Computed values

As measured, AlCu (C2/m) has a formation enthalpy of -9.5 kcal/mol (298 K). LDA predicts that AlCu (space group Pmma) has an enthalpy of formation of -0.20 eV atom⁻¹.

Measurements on unstrained InN (P63mc) find a bulk modulus of 126 GPa (powder). PBEsol predicts that wurtzite InN (-1% [0001] uniaxial strain) has a bulk elastic modulus of 137 GPa.